Simulation summary

## CaTiF$_5$ [C2/c], at 300 K
r2SCAN+U results
κ$_{lat}$: 2.3 W/mK
κ$_{lat}$ without phonon-isotope scattering: 2.3 W/mK
κ$_{lat}$ (grain size 100 nm): 2.1 W/mK
phonon thermal diffusivity D$_{ph}$: 0.98 mm²/s
heat capacity at constant volume (C$_v$): 2.35 MJ/(m³ K)
anharmonic phonon line width in % of frequency (heat-capacity-weighted average): 7.8

## Ca2HfSnO6 [P21/c], at 600 K
r2SCAN results
κ$_{lat}$: 3.1 W/mK
κ$_{lat}$ without phonon-isotope scattering: 3.1 W/mK
κ$_{lat}$ (grain size 100 nm): 2.6 W/mK
phonon thermal diffusivity D$_{ph}$: 1.0 mm²/s
heat capacity at constant volume (C$_v$): 3.10 MJ/(m³ K)
anharmonic phonon line width in % of frequency (heat-capacity-weighted average): 4.7

## K$_2$HfF$_6$ [C2/c], at 300 K
r2SCAN results
lattice contribution to the thermal conductivity parallel to a: 1.3 W/mK
lattice thermal conductivity along the b axis: 0.85 W/mK
c-axis lattice thermal conductivity: 1.4 W/mK

## V5Si3 [I4/mcm], at 600 K
r2SCAN results
remark: metallic, and in good metals electrons carry most of the heat; the lattice part leaves out scattering by electrons, so may be too high
κ$_{lat}$: 7.9 W/mK
κ$_{lat}$ without phonon-isotope scattering: 8.0 W/mK
κ$_{lat}$ (grain size 100 nm): 6.2 W/mK
phonon thermal diffusivity D$_{ph}$: 2.6 mm²/s
heat capacity at constant volume (C$_v$): 3.09 MJ/(m³ K)
anharmonic phonon line width in % of frequency (heat-capacity-weighted average): 1.2

## spinel Lu$_2$CdSe$_4$, at 300 K
r2SCAN+rVV10 results
κ$_{lat}$: 3.8 W/mK
κ$_{lat}$ without phonon-isotope scattering: 3.9 W/mK
κ$_{lat}$ (grain size 100 nm): 1.8 W/mK
phonon thermal diffusivity D$_{ph}$: 2.6 mm²/s
heat capacity at constant volume (C$_v$): 1.47 MJ/(m³ K)
anharmonic phonon line width in % of frequency (heat-capacity-weighted average): 1.7

## Mn$_2$VO$_5$ [C2/c], at 300 K
r2SCAN+U results
κ$_{lat}$: 3.6 W/mK
κ$_{lat}$ without phonon-isotope scattering: 3.6 W/mK
κ$_{lat}$ (grain size 100 nm): 3.0 W/mK
phonon thermal diffusivity D$_{ph}$: 1.4 mm²/s
heat capacity at constant volume (C$_v$): 2.57 MJ/(m³ K)
anharmonic phonon line width in % of frequency (heat-capacity-weighted average): 3.4

## W$_2$O$_3$(PO$_4$)$_2$ [Pnma], at 300 K
r2SCAN results
κ$_{lat}$: 3.0 W/mK
κ$_{lat}$ without phonon-isotope scattering: 3.1 W/mK
κ$_{lat}$ (grain size 100 nm): 2.4 W/mK
phonon thermal diffusivity D$_{ph}$: 1.5 mm²/s
heat capacity at constant volume (C$_v$): 2.05 MJ/(m³ K)
anharmonic phonon line width in % of frequency (heat-capacity-weighted average): 1.8

## BaNd$_2$PdO$_5$ [P4/mbm], at 300 K
r2SCAN results
κ$_{lat}$: 3.0 W/mK
κ$_{lat}$ without phonon-isotope scattering: 3.1 W/mK
κ$_{lat}$ (grain size 100 nm): 2.5 W/mK
phonon thermal diffusivity D$_{ph}$: 1.3 mm²/s
heat capacity at constant volume (C$_v$): 2.33 MJ/(m³ K)
anharmonic phonon line width in % of frequency (heat-capacity-weighted average): 2.8

## Tb$_2$GeB$_2$O$_8$ [Pbcn], at 300 K
r2SCAN results
lattice contribution to the thermal conductivity parallel to a: 7.0 W/mK
lattice thermal conductivity along the b axis: 6.7 W/mK
c-axis lattice thermal conductivity: 4.3 W/mK

## Bi$_6$TeO$_{12}$ [R$\bar{3}$], at 300 K
r2SCAN+rVV10 results
lattice contribution to the thermal conductivity parallel to a: 1.9 W/mK
lattice thermal conductivity along the b axis: 1.9 W/mK
c-axis lattice thermal conductivity: 3.4 W/mK

## double perovskite LiLa$_2$OsO$_6$, at 300 K
r2SCAN results
lattice contribution to the thermal conductivity parallel to a: 3.5 W/mK
lattice thermal conductivity along the b axis: 2.4 W/mK
c-axis lattice thermal conductivity: 3.6 W/mK

## MoO$_3$ [R3c], at 600 K
r2SCAN results
κ$_{lat}$: 2.9 W/mK
κ$_{lat}$ without phonon-isotope scattering: 2.9 W/mK
κ$_{lat}$ (grain size 100 nm): 2.7 W/mK
phonon thermal diffusivity D$_{ph}$: 1.1 mm²/s
heat capacity at constant volume (C$_v$): 2.77 MJ/(m³ K)
anharmonic phonon line width in % of frequency (heat-capacity-weighted average): 4.8

## VSe3 [P21/m], at 600 K
r2SCAN+rVV10 results
lattice contribution to the thermal conductivity parallel to a: 0.46 W/mK
lattice thermal conductivity along the b axis: 3.9 W/mK
c-axis lattice thermal conductivity: 0.59 W/mK

## SrBi2SnS6 [R3], at 300 K
r2SCAN+rVV10 results
lattice contribution to the thermal conductivity parallel to a: 1.3 W/mK
lattice thermal conductivity along the b axis: 1.3 W/mK
c-axis lattice thermal conductivity: 1.5 W/mK

## Zn$_2$SnGeN$_4$ [Pmn2$_1$], at 300 K
r2SCAN results
κ$_{lat}$: 45 W/mK
κ$_{lat}$ without phonon-isotope scattering: 48 W/mK
κ$_{lat}$ (grain size 100 nm): 13 W/mK
phonon thermal diffusivity D$_{ph}$: 18 mm²/s
heat capacity at constant volume (C$_v$): 2.47 MJ/(m³ K)
anharmonic phonon line width in % of frequency (heat-capacity-weighted average): 0.57

## InOCl [Pmmn], at 300 K
r2SCAN+rVV10 results
κ$_{lat}$: 7.7 W/mK
κ$_{lat}$ without phonon-isotope scattering: 7.7 W/mK
κ$_{lat}$ (grain size 100 nm): 4.7 W/mK
phonon thermal diffusivity D$_{ph}$: 4.2 mm²/s
heat capacity at constant volume (C$_v$): 1.83 MJ/(m³ K)
anharmonic phonon line width in % of frequency (heat-capacity-weighted average): 2.1

## Sr$_2$ZrSnO$_6$ [P2$_1$/c], at 600 K
r2SCAN results
lattice contribution to the thermal conductivity parallel to a: 2.4 W/mK
lattice thermal conductivity along the b axis: 2.5 W/mK
c-axis lattice thermal conductivity: 2.5 W/mK

## SrAu2P4 [Fddd], at 600 K
r2SCAN results
lattice contribution to the thermal conductivity parallel to a: 1.6 W/mK
lattice thermal conductivity along the b axis: 1.8 W/mK
c-axis lattice thermal conductivity: 0.40 W/mK

## CoAuS$_2$ [R$\bar{3}$m], at 600 K
r2SCAN results
κ$_{lat}$: 14 W/mK
κ$_{lat}$ without phonon-isotope scattering: 14 W/mK
κ$_{lat}$ (grain size 100 nm): 9.4 W/mK
phonon thermal diffusivity D$_{ph}$: 5.9 mm²/s
heat capacity at constant volume (C$_v$): 2.36 MJ/(m³ K)
anharmonic phonon line width in % of frequency (heat-capacity-weighted average): 5.6

## GaS [P$\bar{6}$m2], at 600 K
r2SCAN+rVV10 results
κ$_{lat}$: 12 W/mK
κ$_{lat}$ without phonon-isotope scattering: 13 W/mK
κ$_{lat}$ (grain size 100 nm): 7.3 W/mK
phonon thermal diffusivity D$_{ph}$: 6.5 mm²/s
heat capacity at constant volume (C$_v$): 1.87 MJ/(m³ K)
anharmonic phonon line width in % of frequency (heat-capacity-weighted average): 1.2

## Ca$_3$Al$_2$P$_4$ [C2/c], at 600 K
r2SCAN results
κ$_{lat}$: 1.4 W/mK
κ$_{lat}$ without phonon-isotope scattering: 1.4 W/mK
κ$_{lat}$ (grain size 100 nm): 1.2 W/mK
phonon thermal diffusivity D$_{ph}$: 0.77 mm²/s
heat capacity at constant volume (C$_v$): 1.80 MJ/(m³ K)
anharmonic phonon line width in % of frequency (heat-capacity-weighted average): 4.5

## ZnNi2O4 [I41/a], at 300 K
r2SCAN+U results
κ$_{lat}$: 21 W/mK
κ$_{lat}$ without phonon-isotope scattering: 22 W/mK
κ$_{lat}$ (grain size 100 nm): 11 W/mK
phonon thermal diffusivity D$_{ph}$: 6.8 mm²/s
heat capacity at constant volume (C$_v$): 3.15 MJ/(m³ K)
anharmonic phonon line width in % of frequency (heat-capacity-weighted average): 1.0

## Y3MgAlS7 [P63], at 300 K
r2SCAN results
lattice contribution to the thermal conductivity parallel to a: 1.6 W/mK
lattice thermal conductivity along the b axis: 1.6 W/mK
c-axis lattice thermal conductivity: 2.7 W/mK

## chalcopyrite ZnSiAs2 [I-42d], at 300 K
r2SCAN results
lattice contribution to the thermal conductivity parallel to a: 23 W/mK
lattice thermal conductivity along the b axis: 23 W/mK
c-axis lattice thermal conductivity: 21 W/mK
experiment: thermal conductivity = 0.14 W/(cm K) (300 K), thermal conductivity = 14 W/(m K) (300 K)